Computed values

[r²SCAN+U+rVV10 shifted to the HSE06 gap] TlTi₂Br₆ [C2/m, No. 12]: static refractive index n(0) = 2.38, clamped-ion dielectric permittivity ε(∞) = 5.64, n at 589 nm = 1.98, long-wavelength birefringence = 0.910, refractive-index anisotropy at 589 nm = 0.454, absorption threshold for vertical transitions at α = 1 μm⁻¹ = 0.81 eV
[r2SCAN] Zr3Al3N [Fd-3m]: average volume per atom = 16 Å³/atom
[r2SCAN] Ru₄InSb₁₂ [Im3̄, No. 204]: bare conduction-electron plasma energy E_p = 2.00 eV, lowest plasmon frequency = 16.02 eV, solar absorptance α_s (opaque) = 51 %, T_vis of a 10 nm film = 19 %, ⟨ε_2^inter⟩ (800–2500 nm) = 19
[r2SCAN] BaReO₄Cl [Pmn2₁, No. 31]: shortest Re–O bond length = 1.72 Å, shortest Ba–O bond length = 2.75 Å, shortest Ba–Cl bond length = 3.15 Å
[r2SCAN] SnSi2O6 [C222]: theoretical electronic band gap = 4.0 eV
[r²SCAN and r²SCAN+rVV10] TlHgAsS₃ [Cmce, No. 64]: highest LO frequency of the IR-active modes = 383 1/cm
[r²SCAN+rVV10] MnVS₄ [C2/m, No. 12]: L* = 68, CIELAB red-green coordinate a* = 0.00, CIELAB b* (+ yellow, − blue) = 3, CIELAB chroma C* = 3
[r2SCAN] Ti₈O₁₃(2 0 5) surface [C2/m, No. 12]: specific surface energy = 0.9 J m-2
[r2SCAN] Na3SnSi3O9F [C2/m]: sodium phonon band centre = 195 1/cm, tin phonon band centre = 215 1/cm, silicon phonon band centre = 601 1/cm, oxygen phonon band centre = 509 1/cm, fluorine phonon band centre = 245 1/cm
[r2SCAN] ruthenium(IV) sulfide [Pnnm, No. 58]: average volume per atom = 15 Å³/atom; vs measured: RuS2 (Pa-3): volume 14.72 Å³/atom (diffraction)
[Boltzmann equation in PET-MAD, on a structure that the potential relaxed and DFT didn't] ThBiH [P6̄m2, No. 187], temperature: 300: average lattice thermal conductivity at 300 K from the Boltzmann transport equation with a machine-learned potential = 8.24 W m⁻¹ K⁻¹, lattice contribution to the thermal conductivity at 300 K, maximum over all directions (Boltzmann transport, machine-learnt potential) = 11.94 W m⁻¹ K⁻¹, smallest principal value of the MLIP-based BTE lattice thermal conductivity tensor at 300 K = 6.39 W m⁻¹ K⁻¹, ratio of maximum to minimum directional lattice thermal conductivity at 300 K from the Boltzmann transport equation with a machine learning interatomic potential = 1.87, isotropic average of κ_l at 300 K in the absence of isotopic disorder (MLFF-based Boltzmann transport calculation) = 8.25 W m⁻¹ K⁻¹, mean frequency-normalised phonon linewidth at 300 K from MLIP-based Boltzmann transport = 1.69 %
[r2SCAN] SrPd₄Ge₁₂ [Im3̄, No. 204]: plasma frequency ω_p = 3.37 eV, √⟨v_F²⟩ = 4.14 ×10⁵ m/s, bulk resistivity × electron mean free path = 19.7 ×10⁻¹⁶ Ω m²
[r2SCAN] CrRh2Pd [P4/mmm]: mean atoms-in-molecules (AIM) basin volume for Cr = 9.8 Å^3, mean atoms-in-molecules (AIM) basin volume for Rh = 15.4 Å^3, mean atoms-in-molecules (AIM) basin volume for Pd = 14.7 Å^3
[HSEsol] WTiO₄(0 1 0) surface [P2₁2₁2, No. 18], 9.9 Å thick film: theoretical electronic band gap = 1.3 eV
[r2SCAN] Mg₂AuAl(0001) surface [P6₃/mmc, No. 194], outermost layer Mg, subsurface AuAl: workfunction = 2.5 eV
[r2SCAN] Mg₂ZrPt₉ [P4/mmm, No. 123]: bare conduction-electron plasma energy E_p = 4.78 eV, lowest principal unscreened plasma frequency = 3.96 eV, lowest plasmon frequency = 21.21 eV, solar absorptance α_s (opaque) = 38 %, T_vis of a 10 nm film = 11 %, spectral width of the hyperbolic regime = 0.00 eV
[r2SCAN] A15 Mo₃Pt(1 1 0) surface, outermost layer Pt, subsurface Mo: workfunction = 4.9 eV
[HSE06] IrSbS(0 1 0) surface [Pca2₁, No. 29], outermost layer S, subsurface Ir, from the bulk band edges: surface electron affinity χ = 4.3 eV
[r²SCAN+rVV10] Ba₅Bi₃ [P6₃/mcm, No. 193]: first-order pressure coefficient of the electronic gap = 101 meV/GPa, theoretical bandgap volume deformation potential α_V = -2.52 eV, theoretical direct band gap deformation potential ∂E_g,dir/∂ln V = -0.85 eV, slope of ln(magnetic moment) vs. ln(volume) = 0.05, bulk modulus = 25.1 GPa
[LDA] thortveitite-type scandium digermanate [C2/m, No. 12], B replacing Ge (B_Ge), 1 out of 6: total spin magnetic moment of the cell = 1 μB, highest spin magnetic moment among all atomic sites = 0.512 μB
[LDA] CoGe₂Al₆ [P6̄2m, No. 189]: average volume per atom = 15 Å³/atom
[r2SCAN] PdGeRuO6 [P42nm], 99Ru Mössbauer spectrum: chemical isomer shift of Ru relative to ruthenium metal = -0.17 mm/s, ruthenium nuclear quadrupole coupling e²Qq = 1.17 mm/s, V_zz(Ru) = 15.1 ×10²¹ V/m², asymmetry parameter η of the Ru EFG tensor = 0.09
[r2SCAN] CaLaPd₈B₂ [P6/mmm, No. 191]: plasma frequency ω_p = 4.08 eV, √⟨v_F²⟩ = 5.69 ×10⁵ m/s, bulk resistivity × electron mean free path = 17.8 ×10⁻¹⁶ Ω m², minimum plasma energy ħω_p = 3.57 eV, maximum plasma energy ħω_p = 4.93 eV, ρλ product along the best axis = 13.0 ×10⁻¹⁶ Ω m²
[r²SCAN+U] MnCr(PO4)2 [P21/m]: m_h* along b = 3.2 m_0, hole effective mass at 3° from the a axis = 16 m_0